First-principles data

GGA-PBEsol predicts that RhAl (space group P3m1, #156) has a calculated energy gap of 0.00 eV. HSE06@PBE gives TlCl (space group Fm-3m, #225) a calculated energy gap of 3.11 eV. When TlCl (CsCl structure, Pm-3m) is measured, the band gap is 3.25 eV (4.2 K, indirect, X6+ to R6-). r²SCAN predicts that Ba2SrY4O9 (space group R3, #146) has a calculated energy gap of 4.16 eV. GGA-PBE gives wurtzite GaN (-2.25% biaxial strain parallel to (0001)) a calculated energy gap of 2.01 eV. When unstrained GaN (P63mc) is measured, the band gap is 3.36 eV (300 K, direct). r²SCAN gives BaOs4Bi12 (space group Im-3, #204) a calculated energy gap of 0.00 eV. HSE06 with spin-orbit coupling predicts that chalcopyrite CuAlS2 has a calculated energy gap of 3.17 eV. As measured, CuAlS2 (I-42d) has a band gap of 3.35 eV (chalcopyrite). HSE06 predicts that Ca3TeO6 (space group P21/c) has a calculated energy gap of 5.45 eV. r²SCAN gives NaYbLuF6 (space group P3) a calculated energy gap of 0.22 eV. HSE06 predicts that NaCrTe2 (space group P-3m1) has a calculated energy gap of 0.83 eV. GGA-PBE predicts that chalcopyrite AgAlTe2 has a calculated energy gap of 1.04 eV. Experiment gives AgAlTe2 (I-42d) a band gap of 2.27 eV (300 K, room-temperature measurement quoted from Tell et al.). HSE06 gives AlSCl (space group Iba2, #45) a calculated energy gap of 5.68 eV. GGA-PBE gives Rb2BaVI6 (space group P21/c) a calculated energy gap of 1.27 eV.